compound & symmetry & experimental value & theory & B$_{0}$ [GPa] \\
\hline
plutonium telluride (PuTe$_{3}$) & Cmcm & - & r2SCAN+rVV10 & 45 \\
InAlWO₆ (indium aluminum tungsten oxide) & #163 & - & DFT-PBEsol & 176 \\
iron oxychloride & Pmmn & bulk modulus = 45 GPa (FeOCl type, 6 K, XRD equation of state) & r2SCAN+U+rVV10 & 44 \\
strontium phosphide (SrP) & P$\bar{6}$2m & - & r2SCAN+rVV10 & 50 \\
Li2Ba2SbBi & P-6m2 & - & SevenNet-l3i5 (machine-learned potential) & 32 \\
lanthanum manganese silicide (LaMnSi$_{2}$) & Cmcm & - & DFT-r2SCAN & 85 \\
Na2RbPS4 & I-42m & - & SG4 & 23 \\
barium indium gallium oxide (Ba$_{2}$InGaO$_{5}$) & Cmc2$_{1}$ & - & DFT-r2SCAN & 81 \\
Li$_{17}$Al$_{17}$As$_{4}$Se$_{8}$S$_{20}$ & P$\bar{4}$2m & - & DFT-r2SCAN & 49 \\
SrHfPd2 & P4/mmm & - & DFT-r2SCAN & 82 \\
Ca-Mg-Zn-Al compound CaMgZn$_{2}$Al & I$\bar{4}$m2 & - & DFT-r2SCAN & 55 \\
dizirconium silicide & I4/mcm & - & DFT-r2SCAN & 132 \\
Re3Al2Si4 & C2 & - & DFT-PBEsol & 231 \\
lanthanum cobalt carbide (La$_{3}$CoC$_{3}$) & P4/mmm & - & DFT-PBEsol & 95 \\
CaTa4O11 & P6322 & - & r2SCAN+rVV10 & 189 \\
CrAl7 & Cmmm & - & DFT-r2SCAN & 96 \\
Mg-Ni-Sc compound Mg$_{3}$NiSc$_{4}$ & Im$\bar{3}$m & - & PET-OMAD-S (machine-learned potential) & 60 \\
niobium vanadium carbide (Nb$_{2}$V$_{2}$C$_{3}$) & C2/m & - & DFT-r2SCAN & 235 \\
TiSi$_{4}$TaC$_{6}$ & P3m1 & - & DFT-PBEsol & 205 \\
Sr3Mg2Ag4 & C2/m & - & DFT-r2SCAN & 37 \\
Ti-Mo-Fe compound TiMo$_{3}$Fe$_{8}$ & P3m1 & - & DFT-r2SCAN & 182 \\
iron ruthenium silicide (FeRuSi$_{2}$) & P4/mmm & - & DFT-r2SCAN & 263 \\
scandium indium fluoride (ScIn$_{2}$F$_{6}$) & P$\bar{1}$ & - & DFT-r2SCAN & 37 \\
Ba-Ni-Au-Sn compound BaNiAuSn$_{2}$ & P4/nmm & - & DFT-r2SCAN & 72 \\
γ-tellurium dioxide & P2$_{1}$2$_{1}$2$_{1}$ & TeO2 (tetragonal, P41212): bulk modulus = 44.45 GPa (293 K, isothermal, Hill average from single-crystal constants, ultrasonic pulse) & DFT-r2SCAN & 28 \\
scandium cobalt phosphide (ScCoP) & Pnma & - & DFT-r2SCAN & 154 \\
K$_{4}$UO$_{2}$(PO$_{4}$)$_{2}$ & P4$_{2}$/nmc & - & DFT-r2SCAN & 54 \\
Zr-Au-Bi compound Zr$_{6}$AuBi$_{2}$ & P$\bar{6}$2m & - & DFT-PBEsol & 118 \\
Zr-Ag-Au-Al compound Zr$_{3}$AgAu$_{5}$Al$_{3}$ & Imm2 & - & PET-OMat-S (machine-learned potential) & 127 \\
V-Mn-Ga compound V$_{4}$Mn$_{3}$Ga & Im$\bar{3}$m & - & DFT-r2SCAN & 101 \\
Mn-Fe-Ir-Ga compound MnFeIr$_{4}$Ga$_{2}$ & P4/mmm & - & DFT-r2SCAN & 248 \\
Hf-Cr-Ru-Ga compound HfCrRuGa & F$\bar{4}$3m & - & DFT-r2SCAN & 171 \\